BaGeP2Se6 in P21
functional: r2SCAN+rVV10
volume: 27.2 A^3/atom

Sr-Ca-Pt compound SrCa3Pt in Pm-3m
functional: r²SCAN
volume: 37.4 A^3/atom

Ti-Al compound TiAl2 in Cmcm
functional: PET-OMAD-S (machine-learned potential)
volume: 15.8 A^3/atom
measured: TiAl2 (Cmmm): volume 16.09 Å³/atom (diffraction)

Tl2Ge4O9 in P63/m
functional: r²SCAN
volume: 14.1 A^3/atom

S3O4Cl6 in C2
functional: r2SCAN+D4
volume: 22.0 A^3/atom

GaAl2PSb2 in Cm
functional: PET-MAD-S 1.6 (machine-learned potential)
volume: 26.0 A^3/atom

Na-Ag compound NaAg2 in Fd-3m
functional: SevenNet-0 (machine-learned potential)
volume: 21.7 A^3/atom
measured: volume 20.72 Å³/atom (diffraction)

AlB2-type zirconium diboride
functional: GGA-PBEsol
volume: 10.1 A^3/atom
measured: volume 10.18 Å³/atom (diffraction)

Cu-Au-Sn compound CuAuSn in I4/mmm
functional: GGA-PBEsol
volume: 17.7 A^3/atom

lithium strontium lanthanum chloride (LiSrLaCl6) in P3
functional: r2SCAN+rVV10
volume: 23.4 A^3/atom

Li-Pt compound LiPt in P213
functional: GGA-PBE
volume: 13.6 A^3/atom
measured: LiPt (P-6m2): volume 13.62 Å³/atom (diffraction)

thallium silver telluride (TlAgTe) in Pnma
functional: GGA-PBEsol
volume: 26.8 A^3/atom
measured: volume 27.63 Å³/atom (diffraction)

Zr-Zn compound Zr2Zn in I4/mmm
functional: WC
volume: 19.7 A^3/atom

2H-AgGaO2 in P63/mmc
functional: LDA
volume: 11.7 A^3/atom
measured: AgGaO2 (Pna21): volume 13.59 Å³/atom (293 K, diffraction)

B11 TiAu in P4/nmm
functional: MACE-MPA-0 (machine-learned potential)
volume: 16.8 A^3/atom
measured: TiAu (Pm-3m): volume 17.23 Å³/atom (diffraction)

Sc-Rh-Al compound ScRhAl5 in P4/mmm
functional: r²SCAN
volume: 16.9 A^3/atom